Q: What does PET-OMAD-S (machine-learned potential) give for Hf₃NbC₄ in Pm3̄m, no. 221?
A: The mean linear thermal expansion coefficient at 300 K is 6.201 10⁻⁶/K, the mean Grüneisen parameter at 300 K is 1.745, the heat capacity at constant pressure at 300 K is 152.80 J/(mol K) and the entropy at 298.15 K is 156.88 J/(mol K).

Q: What does DFT (PBEsol) give for ordered Sr₀.₅Ca₀.₅O in P4/mmm, no. 123?
A: The mean linear thermal expansion coefficient at 300 K is 14.78 10⁻⁶/K, the mean Grüneisen parameter at 300 K is 1.926, the heat capacity at constant pressure at 300 K is 45.10 J/(mol K) and the entropy at 298.15 K is 50.24 J/(mol K).

In the lab, Na (Im-3m) shows a linear thermal expansion coefficient of 71 10⁻⁶/K (298 K, CRC Handbook value), a Grüneisen parameter of 1.25 (bcc), a heat capacity of 28.24 J/(mol K) (bcc, 298 K) and a standard entropy of 51.21 J/(mol K) (298 K).
Q: What does DFT (PBEsol) give for elemental sodium (Na) in Im3̄m, no. 229 (remark: doubtful)?
A: The mean linear thermal expansion coefficient at 300 K is 54.88 10⁻⁶/K, the mean Grüneisen parameter at 300 K is 1.168, the heat capacity at constant pressure at 300 K is 26.28 J/(mol K) and the entropy at 298.15 K is 48.31 J/(mol K).

Task: estimate the DFT (PBEsol) result for Ba₂SrAl₃Si₃H₃ in R3, no. 146.
Answer: mean linear thermal expansion coefficient at 300 K 11.95 10⁻⁶/K, mean Grüneisen parameter at 300 K 1.148, heat capacity at constant pressure at 300 K 222.7 J/(mol K) and entropy at 298.15 K 278.6 J/(mol K)

When LiF (Fm-3m) is measured, the linear thermal expansion coefficient is 37 10⁻⁶/K (273 to 373 K), the Grüneisen parameter is 1.58 (NaCl structure, high-temperature limit), the heat capacity is 41.8 J/(mol K) (300 K) and the standard entropy is 35.66 J/(mol K) (single crystal, 298.15 K, low-temperature calorimetry).
Task: estimate the PET-OMAD-S (machine-learned potential) result for LiF in Fm-3m.
Answer: mean linear thermal expansion coefficient at 300 K 33.45 10⁻⁶/K, mean Grüneisen parameter at 300 K 1.892, heat capacity at constant pressure at 300 K 42.94 J/(mol K) and entropy at 298.15 K 35.86 J/(mol K)

As measured, K (Im-3m) has a linear thermal expansion coefficient of 83 10⁻⁶/K (at STP), a Grüneisen parameter of 1.34 (298 K, from thermal expansion data), a heat capacity of 29.16 J/(mol K) (298 K) and a standard entropy of 64.18 J/(mol K) (298.15 K).
Task: estimate the DFT (PBEsol) result for elemental potassium (K) in Im3̄m, no. 229 (remark: doubtful).
Answer: mean linear thermal expansion coefficient at 300 K 61.92 10⁻⁶/K, mean Grüneisen parameter at 300 K 1.171, heat capacity at constant pressure at 300 K 26.99 J/(mol K) and entropy at 298.15 K 62.07 J/(mol K)

As measured, KF (Fm-3m) has a linear thermal expansion coefficient of 31.2 10⁻⁶/K (rocksalt, 293 K), a Grüneisen parameter of 1.52 (295 K, quoted experimental value), a heat capacity of 49 J/(mol K) (298 K) and a standard entropy of 66.6 J/(mol K) (298.15 K, evaluated compilation).
Task: estimate the DFT (PBE) result for potassium fluoride (KF) in Fm3̄m, no. 225.
Answer: mean linear thermal expansion coefficient at 300 K 36.11 10⁻⁶/K, mean Grüneisen parameter at 300 K 1.624, heat capacity at constant pressure at 300 K 50.00 J/(mol K) and entropy at 298.15 K 69.06 J/(mol K)

Q: What does DFT (PBEsol) give for B2 YMg?
A: The mean linear thermal expansion coefficient at 300 K is 14.09 10⁻⁶/K, the mean Grüneisen parameter at 300 K is 1.198, the heat capacity at constant pressure at 300 K is 49.78 J/(mol K) and the entropy at 298.15 K is 73.60 J/(mol K).

Experiment gives RbCl (Fm-3m) a linear thermal expansion coefficient of 35.3 10⁻⁶/K (NaCl structure, 283 K, dilatometer), a Grüneisen parameter of 1.45 (300 K), a heat capacity of 52.41 J/(mol K) (298 K) and a standard entropy of 95.9 J/(mol K) (298 K).
Task: estimate the DFT (PBE) result for rock-salt RbCl in Fm-3m.
Answer: mean linear thermal expansion coefficient at 300 K 41.91 10⁻⁶/K, mean Grüneisen parameter at 300 K 1.645, heat capacity at constant pressure at 300 K 52.16 J/(mol K) and entropy at 298.15 K 98.36 J/(mol K)

Q: What does DFT (PBEsol) give for TiNbC₂ in P4/mmm, no. 123?
A: The mean linear thermal expansion coefficient at 300 K is 5.472 10⁻⁶/K, the mean Grüneisen parameter at 300 K is 1.717, the heat capacity at constant pressure at 300 K is 72.20 J/(mol K) and the entropy at 298.15 K is 58.32 J/(mol K).

Task: estimate the DFT (PBEsol) result for Sc2ZnCd in Fm-3m.
Answer: mean linear thermal expansion coefficient at 300 K 12.18 10⁻⁶/K, mean Grüneisen parameter at 300 K 1.410, heat capacity at constant pressure at 300 K 99.68 J/(mol K) and entropy at 298.15 K 153.08 J/(mol K)

Experimentally, SrO (Fm-3m) at ambient pressure has a heat capacity of 45 J/(mol K) (298.15 K, evaluated compilation) and a standard entropy of 54.9 J/(mol K) (298 K). Experimentally, SrO (cubic, Fm-3m) at ambient pressure has a linear thermal expansion coefficient of 13.53 10⁻⁶/K (298 to 1273 K). Experimentally, SrO (rock salt, Fm-3m) at ambient pressure has a Grüneisen parameter of 1.743 (298 K, thermodynamic, from expansion, bulk modulus and heat capacity).
Q: What does PET-OMAD-S (machine-learned potential) give for rock-salt strontium monoxide (SrO) in Fm3̄m, no. 225 (at 9 GPa)?
A: The mean linear thermal expansion coefficient at 300 K is 5.632 10⁻⁶/K, the mean Grüneisen parameter at 300 K is 0.921, the heat capacity at constant pressure at 300 K is 44.30 J/(mol K) and the entropy at 298.15 K is 51.46 J/(mol K).

Q: What does PET-OMAD-S (machine-learned potential) give for ordered Sr₀.₅Ca₀.₅S in P4/mmm, no. 123?
A: The mean linear thermal expansion coefficient at 300 K is 14.03 10⁻⁶/K, the mean Grüneisen parameter at 300 K is 1.489, the heat capacity at constant pressure at 300 K is 47.76 J/(mol K) and the entropy at 298.15 K is 63.82 J/(mol K).

Experimentally, MgSe (Fm-3m) has a heat capacity of 47.98 J/(mol K) (rock salt, 298 K) and a standard entropy of 62.76 J/(mol K) (rock salt, 298 K).
Task: estimate the PET-OMAD-S (machine-learned potential) result for rock-salt magnesium selenide (MgSe).
Answer: mean linear thermal expansion coefficient at 300 K 19.66 10⁻⁶/K, mean Grüneisen parameter at 300 K 1.922, heat capacity at constant pressure at 300 K 48.74 J/(mol K) and entropy at 298.15 K 67.28 J/(mol K)

As measured, ZnSe (F-43m) has a linear thermal expansion coefficient of 7 10⁻⁶/K (cubic), a Grüneisen parameter of 0.75 (high-temperature value, thermal expansion), a heat capacity of 51.2 J/(mol K) (polycrystal, CVD) and a standard entropy of 68.1 J/(mol K) (α, 298.15 K, Knudsen effusion).
Task: estimate the PET-OMAD-S (machine-learned potential) result for zinc monoselenide (ZnSe).
Answer: mean linear thermal expansion coefficient at 300 K 6.999 10⁻⁶/K, mean Grüneisen parameter at 300 K 0.748, heat capacity at constant pressure at 300 K 47.54 J/(mol K) and entropy at 298.15 K 72.46 J/(mol K)

As measured, Li (Im-3m) has a linear thermal expansion coefficient of 46 10⁻⁶/K (293 K, recommended value), a Grüneisen parameter of 0.93 (thermal expansion), a heat capacity of 23.6 J/(mol K) (bcc) and a standard entropy of 29.12 J/(mol K) (298.15 K).
Q: What does PET-OMAD-S (machine-learned potential) give for bcc elemental lithium (Li)?
A: The mean linear thermal expansion coefficient at 300 K is 39.24 10⁻⁶/K, the mean Grüneisen parameter at 300 K is 0.837, the heat capacity at constant pressure at 300 K is 23.41 J/(mol K) and the entropy at 298.15 K is 28.10 J/(mol K).

Experiment gives NiAl (Pm-3m) a linear thermal expansion coefficient of 15 10⁻⁶/K, a heat capacity of 45.9 J/(mol K) (300 K) and a standard entropy of 12.93 cal/(mol K) (CsCl type, 298 K).
Task: estimate the DFT (PBEsol) result for B2 NiAl in Pm-3m.
Answer: mean linear thermal expansion coefficient at 300 K 11.80 10⁻⁶/K, mean Grüneisen parameter at 300 K 1.922, heat capacity at constant pressure at 300 K 45.90 J/(mol K) and entropy at 298.15 K 51.00 J/(mol K)

In the lab, BN (cubic, F-43m) at ambient pressure shows a linear thermal expansion coefficient of 4.7 10⁻⁶/K (298 to 1173 K). In the lab, BN (phase not stated) at ambient pressure shows a standard entropy of 3.54 cal/(mol K) (298 K). In the lab, BN (zincblende, F-43m) at ambient pressure shows a heat capacity of 14.9 J/(mol K) (300 K).
Q: What does PET-OMAD-S (machine-learned potential) give for boron nitride (BN) in F4̄3m, no. 216 (at 20 GPa)?
A: The mean linear thermal expansion coefficient at 300 K is 1.495 10⁻⁶/K, the mean Grüneisen parameter at 300 K is 0.854, the heat capacity at constant pressure at 300 K is 15.688 J/(mol K) and the entropy at 298.15 K is 6.616 J/(mol K).

Task: estimate the DFT (PBEsol) result for Y2ZnCu in Fm-3m.
Answer: mean linear thermal expansion coefficient at 300 K 13.08 10⁻⁶/K, mean Grüneisen parameter at 300 K 1.426, heat capacity at constant pressure at 300 K 101.32 J/(mol K) and entropy at 298.15 K 173.20 J/(mol K)

Q: What does DFT (PBEsol) give for ordered NaI₀.₇₅Br₀.₂₅ in Pm3̄m, no. 221?
A: The mean linear thermal expansion coefficient at 300 K is 49.43 10⁻⁶/K, the mean Grüneisen parameter at 300 K is 2.040, the heat capacity at constant pressure at 300 K is 53.34 J/(mol K) and the entropy at 298.15 K is 97.54 J/(mol K).

As measured, Na2O (Fm-3m) has a heat capacity of 68.2 J/(mol K) (C1 type, 298 K) and a standard entropy of 75.1 J/(mol K) (298 K).
Task: estimate the PET-OMAD-S (machine-learned potential) result for sodium monoxide (Na2O) in Fm3̄m, no. 225.
Answer: mean linear thermal expansion coefficient at 300 K 25.87 10⁻⁶/K, mean Grüneisen parameter at 300 K 1.406, heat capacity at constant pressure at 300 K 69.36 J/(mol K) and entropy at 298.15 K 76.53 J/(mol K)

Q: What does DFT (PBEsol) give for YIn₂Cu₃O₆ in C2/m, no. 12?
A: The mean linear thermal expansion coefficient at 300 K is 2.211 10⁻⁶/K, the mean Grüneisen parameter at 300 K is 0.339, the heat capacity at constant pressure at 300 K is 244.1 J/(mol K) and the entropy at 298.15 K is 299.8 J/(mol K).

Task: estimate the DFT (PBEsol) result for GaBP₂ in P4̄m2, no. 115.
Answer: mean linear thermal expansion coefficient at 300 K 4.312 10⁻⁶/K, mean Grüneisen parameter at 300 K 0.739, heat capacity at constant pressure at 300 K 76.64 J/(mol K) and entropy at 298.15 K 73.24 J/(mol K)

Task: estimate the DFT (PBEsol) result for ordered Sr₀.₅Ca₀.₅WO₄ in I4̄, no. 82.
Answer: mean linear thermal expansion coefficient at 300 K 11.70 10⁻⁶/K, mean Grüneisen parameter at 300 K 1.141, heat capacity at constant pressure at 300 K 115.86 J/(mol K) and entropy at 298.15 K 136.86 J/(mol K)

In experiments on Pd (Fm-3m) at ambient pressure, the linear thermal expansion coefficient is 11.7 10⁻⁶/K (annealed) and the standard entropy is 37.8 J/(mol K) (298 K). In experiments on Pd (fcc (A1), Fm-3m) at ambient pressure, the heat capacity is 26.2 J/(mol K) (298 K). In experiments on Pd (fcc, Fm-3m) at ambient pressure, the Grüneisen parameter is 2.23.
Task: estimate the PET-OMAD-S (machine-learned potential) result for palladium (Pd) (at 8 GPa).
Answer: mean linear thermal expansion coefficient at 300 K 8.949 10⁻⁶/K, mean Grüneisen parameter at 300 K 2.209, heat capacity at constant pressure at 300 K 24.02 J/(mol K) and entropy at 298.15 K 33.23 J/(mol K)

When NaF (Fm-3m) is measured, the linear thermal expansion coefficient is 33 10⁻⁶/K (single crystal), the Grüneisen parameter is 1.5 (295 K, quoted experimental value), the heat capacity is 46.85 J/(mol K) (298 K) and the standard entropy is 51.5 J/(mol K) (villiaumite, 298 K).
Task: estimate the PET-OMAD-S (machine-learned potential) result for B1 sodium fluoride (NaF).
Answer: mean linear thermal expansion coefficient at 300 K 35.05 10⁻⁶/K, mean Grüneisen parameter at 300 K 1.624, heat capacity at constant pressure at 300 K 47.72 J/(mol K) and entropy at 298.15 K 52.28 J/(mol K)

As measured, PtS (P42/mmc) has a heat capacity of 43.4 J/(mol K) (298.15 K, evaluated table of thermochemical data) and a standard entropy of 13.16 cal/(mol K) (cooperite, 298.15 K).
Task: estimate the DFT (PBEsol) result for cooperite (platinous sulfide) (PtS).
Answer: mean linear thermal expansion coefficient at 300 K 3.348 10⁻⁶/K, mean Grüneisen parameter at 300 K 0.712, heat capacity at constant pressure at 300 K 43.16 J/(mol K) and entropy at 298.15 K 56.32 J/(mol K)

Q: What does PET-OMAD-S (machine-learned potential) give for rock-salt strontium monoselenide (SrSe)?
A: The mean linear thermal expansion coefficient at 300 K is 18.00 10⁻⁶/K, the mean Grüneisen parameter at 300 K is 1.667, the heat capacity at constant pressure at 300 K is 49.86 J/(mol K) and the entropy at 298.15 K is 82.20 J/(mol K).

Q: What does DFT (PBEsol) give for YLuPt₂Sb₂ in P4̄m2, no. 115?
A: The mean linear thermal expansion coefficient at 300 K is 9.307 10⁻⁶/K, the mean Grüneisen parameter at 300 K is 1.808, the heat capacity at constant pressure at 300 K is 146.82 J/(mol K) and the entropy at 298.15 K is 235.68 J/(mol K).

As measured, PbS (Fm-3m) has a linear thermal expansion coefficient of 21 10⁻⁶/K (B1, polycrystal, 293 K, bulk coarse-grained, approximate value), a heat capacity of 49 J/(mol K) (galena, 289 to 324 K) and a standard entropy of 91.34 J/(mol K) (single crystal, 298.15 K).
Q: What does DFT (PBEsol) give for galena (PbS) in Fm-3m?
A: The mean linear thermal expansion coefficient at 300 K is 20.04 10⁻⁶/K, the heat capacity at constant pressure at 300 K is 50.36 J/(mol K) and the entropy at 298.15 K is 89.68 J/(mol K).

Task: estimate the DFT (PBEsol) result for HfNb₃B₈ in P6/mmm, no. 191.
Answer: mean linear thermal expansion coefficient at 300 K 5.480 10⁻⁶/K, mean Grüneisen parameter at 300 K 1.645, heat capacity at constant pressure at 300 K 196.6 J/(mol K) and entropy at 298.15 K 159.1 J/(mol K)

Task: estimate the PET-OMAD-S (machine-learned potential) result for Rh₂AlZn in P4/mmm, no. 123.
Answer: mean linear thermal expansion coefficient at 300 K 9.945 10⁻⁶/K, mean Grüneisen parameter at 300 K 1.965, heat capacity at constant pressure at 300 K 93.20 J/(mol K) and entropy at 298.15 K 113.08 J/(mol K)